Computed values

Co2Ru (No. 227) by r2SCAN → crystallographic density Dx 10.07 g/cc, energy relative to competing phases 119 meV per atom, atomization energy per atom 5.13 eV atom⁻¹, Fermi-level density of states 0.44 per eV per atom
Zr2Pt9Sb (No. 123) by r2SCAN → ωp 2.20 eV, root-mean-square Fermi velocity 3.20 ×10⁵ m/s, product of resistivity and mean free path 34.5 ×10⁻¹⁶ Ω m², minimum unscreened plasma frequency 1.44 eV, largest intraband plasma frequency 2.50 eV, ρ0λ along the best axis 26.8 ×10⁻¹⁶ Ω m²
AlVW (No. 156) by MACE-MPA-0 (machine-learned potential) → atomic volume 14.7 Å3/atom
Hf2GaAl3 (R-3m) by r2SCAN → shortest Ga–Al bond length 2.61 Å, shortest Hf–Al bond length 3.06 Å
Fe3Ge (Pm-3m) by r2SCAN+rVV10 → site magnetic moment (max.) 2.71 Bohr magnetons, magnetic polarization J 1.86 T, absolute spin polarisation at the Fermi level 19 %, energy of the lowest non-ferromagnetic order relative to the ferromagnetic state 158 meV per magnetic atom; vs experiment: ordered moment = 2.2 μB (for Fe, by magnetisation measurements), saturation moment per atom = 1.65 μB (cubic L1_2 (ε1), 0 K)
Mg2V3O8 (P63mc) by r2SCAN+U → T_Curie 50 K, mean-field transition temperature TMF 114 K, Weiss temperature θW 114 K, energy span of the magnon dispersion 88 meV, spin-wave exchange stiffness D 48 meV Å², micromagnetic exchange constant 0.42 pJ/m
Mg6Te5Se (No. 12) by vdW-DF-cx (remark: doubtful: it includes the strain energy of another functional's geometry) → energy of mixing ΔE_mix (reference states: MgSe and MgTe, both in space group Fm-3m) 13.38 meV per atom
ZrCoBi (F-43m) by r2SCAN → magnetization M 0.00 μ_B/atom
BiP3S6 (No. 11) by LDA → hole conductivity effective mass (directional harmonic mean) 0.587 mₑ
LaMg3Pd2 (No. 12) by r2SCAN → per-atom electron population of the occupied La(5d) states 2.2, centre of gravity of the occupied La 5d states with respect to the Fermi energy -2.04 eV, per-atom electron population of the occupied La(4f) states 0.2, centre of gravity of the occupied La 4f states with respect to the Fermi energy -1.94 eV, per-atom electron population of the occupied Pd(4d) states 9.5, centre of gravity of the occupied Pd 4d states with respect to the Fermi energy -3.34 eV
MnNi2, (001) film, about 11 Å thick ({100} on the underlying cubic axes), with Fe for the outermost Mn by HSE06 → calculated band gap Eg 0.00 eV
Mg2AsN3 (No. 36) by PBEsol → hole conductivity effective mass (directional harmonic mean) 1.289 mₑ, isotropic shear modulus μ (Hill approximation) 70.49 GPa, modulus of elasticity (Hill average) 180.1 GPa, maximum phonon frequency at Γ (simulation cell) 819.4 cm^-1, Poisson's ratio (Voigt–Reuss–Hill average) 0.278, longitudinal acoustic velocity (polycrystalline average) 7.755 km s⁻¹
full-Heusler HfMnRh2 by r2SCAN → elastic stiffness C11 259 GPa, elastic stiffness C12 153 GPa, elastic stiffness C44 95.3 GPa
CuNbS3 (P21/m) by r2SCAN+rVV10 → calculated band gap Eg 0.00 eV
NiS (No. 176) by r2SCAN → bulk modulus B0 88 GPa; vs experiment: NiS (NiAs type, P63/mmc): bulk modulus = 156 GPa (diamond-anvil powder XRD)
La2Au4Ga3Al (P-4m2) by r2SCAN → ρλ along the worst axis 19.1 ×10⁻¹⁶ Ω m²
Mg2CrTaN4 (P2/m) by r2SCAN → distance to the convex hull 0.0 meV per atom, atomization energy per atom 5.46 eV atom⁻¹, crystallographic density Dx 7.03 g/cc, formation energy E_f calculated with spin–orbit coupling (SOC) -1.206 eV atom⁻¹
Sc2MgAg2 (No. 127) by r2SCAN → absolute value of the nuclear quadrupole coupling constant of magnesium 7.72 MHz, maximum magnesium nuclear quadrupole resonance (NQR) frequency 2.32 MHz, principal component of the electric field gradient at the silver site 7.57 ×10²¹ V/m², silver electric field gradient (EFG) asymmetry parameter 0.70
Hf3Rh2Sn3 (No. 189) by r2SCAN → CIELAB lightness L* 77, redness (a*) 3, b* 0.00, CIELAB chroma 3
Fm-3m HfO2(110) on P-4m2 AlInAs2(100) [zincblende (110)] by r2SCAN+rVV10 → interface separation energy 1.31 J m-2, shortest film–substrate distance 1.71 Å, potential step due to the interface dipole -2.57 eV
AuCu3-type LaPd3 by r2SCAN → absorptive part of the interband relative permittivity at 0.5 eV 0.00, absorptive part of the interband relative permittivity at 0.75 eV 0.01, absorptive part of the interband relative permittivity at 1 eV 0.05, absorptive part of the interband relative permittivity at 1.25 eV 0.08, absorptive part of the interband relative permittivity at 1.5 eV 0.11, absorptive part of the interband relative permittivity at 2 eV 16
Dy2S3 (Pnma) by HSE06 (remark: 4f levels left out) → calculated band gap Eg 1.34 eV; vs experiment: band gap = 1.77 eV (orthorhombic)
Cr3PdPt12 (No. 123) by r2SCAN → magnetization M 0.00 μ_B/atom
SrZn2In2 (No. 139) by r2SCAN → atomic volume 23.6 Å3/atom
CuO (No. 131) by r2SCAN → atomic volume 10.8 Å3/atom; vs experiment: CuO (C2/c): volume = 10.13 Å³/atom (diffraction)
Hf2AsPS2 (No. 44) by r2SCAN → absolute value of the nuclear quadrupole coupling constant of sulfur 3.09 MHz, maximum sulfur nuclear quadrupole resonance (NQR) frequency 1.61 MHz
spinel CdCr2S4 (No. 227), (311) surface by r2SCAN (remark: may be polar) → E_surf 0.88 J m-2
anosovite-type Ta3N5(001)/cubic NaCl(100) stack by r2SCAN+rVV10 with HSE06 band edges → valence band offset of Ta3N5 with respect to NaCl 2.76 eV, conduction band offset of Ta3N5 with respect to NaCl -1.69 eV
CsRbK4Bi2 (No. 187) by r2SCAN+rVV10 → absolute value of the nuclear quadrupole coupling constant of rubidium 25.0 MHz, maximum rubidium nuclear quadrupole resonance (NQR) frequency 12.5 MHz
KNaBi2Ti4O12 (No. 38) by r2SCAN shifted to the HSE06 gap → RI (long-wavelength limit) 2.17, electronic contribution to the dielectric constant 4.69, refractive index n (λ = 589 nm) 2.23, birefringence Δn at long wavelengths 0.034, optical birefringence at 589 nm 0.028, Abbe number 25
monoclinic HfO2 (No. 14), strontium dopant on a hafnium site by HSE06 (remark: the host may rearrange around Sr_Hf(0)) → (0/2-) charge transition level above the VBM 1.21 eV, (0/2-) charge transition level below the CBM 4.48 eV
La2Ni3AuSi4 (No. 115) by r2SCAN → g(EF) 0.46 per eV per atom